{"formula": "Li₂RuO₃", "sg": "C2/m, monoclinic", "xc": "PBEsol+DMFT at 600 K, paramagnetic", "mass renormalisation factor within DMFT": 1.93, "coefficient of the T-linear electronic heat capacity per formula unit in DMFT [mJ/(mol K²)]": 40.8, "instantaneous local moment (DFT+DMFT) [Bohr magnetons]": 1.623, "DMFT local moment m_loc on long timescales [Bohr magnetons]": 0.68, "paramagnetic DMFT band gap [eV]": 0.0, "observed": "Li2RuO3 (monoclinic dimerized honeycomb (valence bond crystal), P21/m): band gap = 0.11 eV (single crystal, 300 K, infrared reflectance with Tauc-Lorentz fit)"}
{"formula": "Ti₉O₂N₄", "sg": "P3̄c1, trigonal", "xc": "PBEsol+DMFT at 600 K, paramagnetic", "mass renormalisation factor within DMFT": 1.18, "coefficient of the T-linear electronic heat capacity per formula unit in DMFT [mJ/(mol K²)]": 21.0, "instantaneous local moment (DFT+DMFT) [Bohr magnetons]": 1.535, "DMFT local moment m_loc on long timescales [Bohr magnetons]": 0.09, "paramagnetic DMFT band gap [eV]": 0.0}
{"formula": "Ti₄SiN₃", "sg": "P6₃/mmc, hexagonal", "xc": "PBEsol+DMFT at 600 K, paramagnetic", "mass renormalisation factor within DMFT": 1.20, "coefficient of the T-linear electronic heat capacity per formula unit in DMFT [mJ/(mol K²)]": 10.4, "largest equal-time local moment ⟨m_z²⟩^(1/2) from dynamical mean-field theory (DMFT) [Bohr magnetons]": 1.54, "DMFT long-time local moment along one axis in the paramagnetic state, maximum over sites [Bohr magnetons]": 0.10, "paramagnetic DMFT band gap [eV]": 0.0}